| Crystal | Space group | Case | Theory | Result | measured |
|---|---|---|---|---|---|
| hexagonal ThPtGe | P6_3mc, No. 186 | - | PBEsol, harmonic | ratio of upper to lower edge frequency of the lowest phonon band gap (PBEsol, 1 if no gap) 1.42; PBEsol zero-point energy 21.9 meV/atom; vibrational entropy at 298 K (PBEsol) 128.7 J/(mol K); PBEsol harmonic phonon heat capacity C_V at 298 K 72.3 J/(mol K) | - |
| tetragonal BaRu2Sb2 | I4/mmm, No. 139 | element: Sb | r2SCAN+rVV10, harmonic, at constant volume | molar heat capacity at constant volume at 298 K (harmonic, r²SCAN) 118.5 J/(mol K) | - |
| MgSiO3 ilmenite | - | - | PET-OMAD-S (machine-learned potential) | coefficient of linear expansion at 300 K averaged over the three principal axes 6.791 ppm/°C; α_⊥c(300 K) 6.271 ppm/°C; CTE ∥ c at 300 K 7.832 ppm/°C; Grüneisen constant γ at 300 K 1.312; isobaric heat capacity C_p at T = 300 K 81.00 J/(mol K); entropy at 298.15 K 55.35 J/(mol K) | linear thermal expansion coefficient 8.13 10⁻⁶/K (298 to 876 K, X-ray cell volumes), linear thermal expansion coefficient 10 10⁻⁶/K (ilmenite, along c, 298 to 876 K), heat capacity 78 J/(mol K) (ilmenite, 300 K), standard entropy 54.013 J/(mol K) (akimotoite, 298 K); MgSiO3 (orthorhombic): Grüneisen parameter 0.926 (298 K, from measured expansion, bulk modulus and heat capacity) |
| monoclinic ThPaPt2 | P2_1/c, No. 14 | - | PET-MAD, harmonic, on a structure that the potential relaxed and DFT didn't | upper-to-lower edge frequency ratio of the lowest phonon band gap (machine-learning potential, 1 if no gap) 1; MLIP zero-point energy E_ZPE 16.4 meV/atom; vibrational contribution to the entropy at T = 298 K (ML potential) 192.4 J/(mol K) | - |
| NaCl-type MgTe | - | - | PBEsol | coefficient of linear expansion at 300 K averaged over the three principal axes 18.61 ppm/°C; Grüneisen constant γ at 300 K 1.819; isobaric heat capacity C_p at T = 300 K 49.42 J/(mol K); entropy at 298.15 K 79.36 J/(mol K) | MgTe (hexagonal, P63mc): standard entropy 74.5 J/(mol K) (298 K) |
| orthorhombic LiZn3 | Cmcm, No. 63 | - | PET-OMat, quasi-harmonic to first order, at constant pressure (on a structure that the potential relaxed and DFT didn't) | heat capacity at constant pressure at 300 K by a learned potential 98.4 J/(mol K) | - |
| B2 LuAu | Pm-3m | - | PET-OMAD-S (machine-learned potential) | coefficient of linear expansion at 300 K averaged over the three principal axes 14.98 ppm/°C; Grüneisen constant γ at 300 K 2.240; isobaric heat capacity C_p at T = 300 K 50.88 J/(mol K); entropy at 298.15 K 109.20 J/(mol K) | - |
| ZrNb2Te6 | P-31m | - | PET-OMat, harmonic (on a structure that the potential relaxed and DFT didn't) | upper-to-lower edge frequency ratio of the lowest phonon band gap (machine-learning potential, 1 if no gap) 1.04; MLIP zero-point energy E_ZPE 22.2 meV/atom; vibrational contribution to the entropy at T = 298 K (ML potential) 379.8 J/(mol K); harmonic heat capacity at 298 K by a learned potential 216.9 J/(mol K) | - |